Computed values

Calculations on zinc-blende BeS (F-43m) (at 6 GPa) with HSE06@PBE yield a calculated band gap of 3.94 eV. Experiment gives BeS (F-43m) at ambient pressure a band gap of 5.5 eV.

With DFT (PBE), we obtain for MoNaK$_{2}$F$_{6}$ (Fm$\bar{3}$m) an average volume per atom of 16.2 A^3/atom. Experimentally, it has a volume of 15.36 Å³/atom (diffraction).